Calculated properties

Po$_3$TeCl$_4$ (Cm, monoclinic)
functional: rVV10
Hill-averaged shear modulus G$_H$: 10.98 GPa
E$_{VRH}$: 27.62 GPa
highest phonon frequency at q = 0 for the cell used in the calculation: 226.1 cm⁻¹
PoCl–TeCl mixing energy (C2/m endmembers as reference): -1.230 meV per atom
Poisson's ratio ν$_H$ in the Hill approximation: 0.257

La$_8$NiAu$_2$ (C2/m, monoclinic)
functional: DFT-r2SCAN
nickel electric field gradient (V$_{zz}$): 1.96 ×10²¹ V/m²
(V$_{xx}$ − V$_{yy}$)/V$_{zz}$ at the Ni site: 0.47
Ni quadrupolar coupling constant C$_Q$ (absolute value): 7.66 MHz
highest-frequency Ni NQR line: 3.97 MHz

Hf$_6$Ni$_7$Al$_{16}$ (Fm-3m, cubic)
functional: DFT-r2SCAN
atomic volume: 14.7 A^3/atom

ordered Cd$_{0.25}$Zn$_{0.75}$S (P-43m, cubic)
functional: a hybrid's calculation of manganese's light (HSE06 ΔSCF on r²SCAN+U's structure, scaled to measurement)
Mn²⁺ photoluminescence (PL) energy: 2.181 eV

FrZn$_2$F$_6$ (P-31m, trigonal)
functional: DFT-r2SCAN
magnetic moment: 0.11 μB/atom

Li$_3$Y$_2$PaS$_6$ (C2/m, monoclinic)
functional: DFT-r2SCAN
minimum lithium–sulfur bond distance d$_{min}$: 2.70 Å
minimum protactinium–sulfur bond distance d$_{min}$: 2.75 Å
minimum yttrium–sulfur bond distance d$_{min}$: 2.75 Å

Rb3Ac3NpSe8 (R-3m)
functional: r²SCAN+rVV10
Np 5f orbital occupancy per atom: 3.9
normalized first moment of the occupied Np 5f projected density of states about the VBM: -0.56 eV
Se 4p orbital occupancy per atom: 4.7
normalized first moment of the occupied Se 4p projected density of states about the VBM: -1.30 eV

α-BeBr$_2$
functional: r²SCAN+rVV10
bulk modulus K: 12 GPa

ordered MoS$_{1.5}$Te$_{0.5}$ (P2/m, monoclinic), 2D form, 2 layers thick
functional: HSE06+D3
energy of cleavage: 0.37 J m-2

Y3BiO7 (P-1), O vacancy, site 2i at 0.45 0.36 0.66
functional: r²SCAN with HSE06 band edges
remark: further charges may be stable
ZPL for capture of a valence-band hole (initial charge state 0): 1.71 eV
Franck–Condon shift for hole capture at charge 0: 0.81 eV
classical barrier for nonradiative hole capture in charge state 0: 0.25 eV
emission maximum assuming radiative hole capture by a center of charge 0: 0.90 eV

In$_2$Mg (C2/m, monoclinic)
functional: PET-MAD-S 1.6 (machine-learned potential)
atomic volume: 23.5 A^3/atom

KSrScBr$_6$ (P-31c, trigonal)
functional: r²SCAN+rVV10
bromine electric field gradient (V$_{zz}$): 11.3 ×10²¹ V/m²
(V$_{xx}$ − V$_{yy}$)/V$_{zz}$ at the Br site: 0.69
Br quadrupolar coupling constant C$_Q$ (absolute value): 84.7 MHz
highest-frequency Br NQR line: 45.6 MHz

anticotunnite Li$_2$S
functional: DFT-PBEsol
Hill-averaged shear modulus G$_H$: 25.26 GPa
E$_{VRH}$: 63.52 GPa
energy per atom referenced to the Fm-3m structure: 42.90 meV per atom
Poisson's ratio ν$_H$ in the Hill approximation: 0.257
polycrystalline longitudinal sound velocity: 6.529 km s⁻¹

CrTiO$_3$ (P1, triclinic)
functional: r²SCAN+U
bulk modulus K: 214 GPa

CsSr$_2$GaO$_4$ (Cmcm, orthorhombic)
functional: DFT-r2SCAN
E$_{form}$: -2.44 eV/atom

EuNp(PO$_4$)$_2$ (P-1, triclinic)
functional: r²SCAN+U
density of states at the Fermi level: 0.81 per eV per atom

Zr$_3$SbN (Cmcm, orthorhombic)
functional: DFT-r2SCAN
N 2p orbital occupancy per atom: 4.1
occupied N 2p band centre relative to E$_F$: -4.99 eV

TlCaTeBr (R3m, rhombohedral)
functional: r²SCAN+rVV10
normalized first moment of the occupied Te 5p projected density of states about the VBM: -1.36 eV
Br 4p orbital occupancy per atom: 5.7
normalized first moment of the occupied Br 4p projected density of states about the VBM: -3.40 eV

InGeO$_3$ (C2/m, monoclinic)
functional: DFT-r2SCAN
mass per unit volume: 5.86 g/cm3
energy relative to competing phases: 5 meV per atom
atomization energy per atom: 4.68 eV/atom

Pb$_2$YTaO$_6$ (C2/m, monoclinic)
functional: r²SCAN shifted to the HSE06 gap
direct optical absorption onset E$_{onset}$ at 1 μm⁻¹: 3.32 eV
theoretical onset–gap separation (E$_{onset}$ − E$_{gap}$): 0.26 eV
direct optical absorption onset E$_{onset}$ at 10 μm⁻¹: 4.43 eV
α$_{dir}$(589 nm): 0.00 per μm
ideal solar cell efficiency η (thickness L = 0.5 μm, direct absorption): 1.8 %

C$_{19}$H$_{10}$AuClF$_4$NPS (P-1, triclinic)
functional: r²SCAN+rVV10
E$_{hull}$: 341 meV per atom
atomization energy per atom: 5.19 eV/atom
mass per unit volume: 2.27 g/cm3
formation energy E$_f$ calculated with spin–orbit coupling (SOC): -0.187 eV/atom

SrCu$_3$O$_4$ (Cmmm, orthorhombic)
functional: r²SCAN and HSE06
static ε$_r$: 9.2

NbW4 (C2/m), (310) surface
functional: DFT-r2SCAN
work function: 4.49 eV

Ti$_3$MoC$_4$ (I4/mmm, tetragonal)
functional: DFT-r2SCAN
Ti 3d projected DOS at the Fermi level (states/eV per Ti atom): 0.29
Mo 4d projected DOS at the Fermi level (states/eV per Mo atom): 0.65
C 2p projected DOS at the Fermi level (states/eV per C atom): 0.16

Au$_3$Zn$_2$ (Fdd2, orthorhombic)
functional: DFT-r2SCAN
atomic volume: 16.1 A^3/atom

Mg$_5$Rh$_4$Au(101) surface (P4/mmm, tetragonal), MgRh termination above MgRh and MgAu
functional: DFT-r2SCAN
work function: 3.67 eV

Zr$_3$Ti$_3$NiSb$_2$ (P-62m, hexagonal)
functional: DFT-r2SCAN
Sb 5s orbital occupancy per atom: 1.5
occupied Sb 5s band centre relative to E$_F$: -10.37 eV
Sb 5p orbital occupancy per atom: 3.7
occupied Sb 5p band centre relative to E$_F$: -3.72 eV

La$_8$ZnIn$_2$ (C2/m, monoclinic)
functional: DFT-r2SCAN
width of the hyperbolic frequency range: 0.00 eV
mean imaginary part of the interband dielectric function from 800 to 2500 nm: 48

ZrSn$_3$O$_8$ (Immm, orthorhombic)
functional: DFT-r2SCAN
elastic shear modulus: 96 GPa
elastic modulus (E): 250 GPa

CrRu$_6$Ga$_5$ (Cmmm, orthorhombic)
functional: DFT-r2SCAN
volume magnetization μ$_{0M}$: 0.079 T
spin polarization at E$_F$: 31 %

Sr4Sn4O11 (P1), electrons
functional: HSE06 + spin-orbit coupling
S (600 K, doping 1e+18 cm⁻³): -649 uV/K
S (600 K, doping 1e+19 cm⁻³): -451 uV/K
S (600 K, doping 1e+20 cm⁻³): -263 uV/K
S (600 K, doping 1e+21 cm⁻³): -108 uV/K

CoCuAs (P4/nmm)
functional: DFT-r2SCAN
atomic volume: 13.1 A^3/atom